Computed values

FeSe4V2 (space group Cm, no. 8)
functional: r²SCAN
calculated bandgap: 0.19 eV

cubic boron nitride, uniaxial [110] strain of +1.2%
functional: r²SCAN
static dielectric constant ε_0: 7.0
lab value: unstrained BN (F-43m): static permittivity 7.1 (300 K, infrared reflectivity)

InRbSe4Si (space group I-4, no. 82)
functional: HSE06
calculated bandgap: 2.89 eV

omega-titanium, (0001) in-plane biaxial strain of -0.5%
functional: r²SCAN
lowest zone-center optical phonon frequency (negative if imaginary): 153.2 1/cm
phonon contribution to the basal-plane electrical resistivity at 300 K: 54.70 μΩ-cm
e-ph resistivity at 300 K (I ∥ c): 53.24 μΩ-cm
total EPC strength λ: 0.397
electronic mean free path at T = 300 K: 3.586 nm
lab value: unstrained Ti (hcp, P63/mmc): electron–phonon coupling constant 0.38; unstrained Ti (hexagonal, P63/mmc): resistivity 48 μΩ cm (single crystal, along c, 298 K); unstrained Ti (α, hexagonal close-packed, P63/mmc): resistivity 45.35 μΩ cm (single crystal, in the basal plane, 298 K)

niobium arsenide (NbAs) (space group I4_1md, no. 109), under 10 GPa
functional: PET-OMAD-S (machine-learned potential)
remark: without LO-TO splitting
highest Γ-point phonon frequency: 306 1/cm
lab value: NbAs (I41md): highest zone-centre phonon 268 cm⁻¹ (at room temperature, by Raman spectroscopy, on a single crystal)

ILaMgSn (space group P-3m1, no. 164)
functional: HSE06
calculated smallest direct band-gap energy E_g,dir: 1.35 eV

N8Si3Zr3 (space group R3, no. 146), (0001) in-plane biaxial strain of -1.5%
functional: MACE-MPA-0 (machine-learned potential)
strain energy per atom: 4.343 meV atom⁻¹
mean in-plane stress σ_∥ (positive = tensile): -4.053 GPa

lithium orthotitanate (Li4TiO4) (space group Cmcm, no. 63), gap: G0W0
functional: the Bethe-Salpeter equation (on r²SCAN's bands)
BSE binding energy of the lowest singlet exciton: 2.419 eV
splitting between the lowest singlet and the lowest bright exciton: 452 meV
energy of the first non-dark singlet exciton relative to the lowest singlet: 187 meV
total oscillator strength per unit volume of the lowest-energy bright exciton: 0.40 per nm³
lowest bright exciton oscillator strength for optimally polarised light: 1.2 per nm³
singlet–triplet energy gap ΔE_ST: 144.5 meV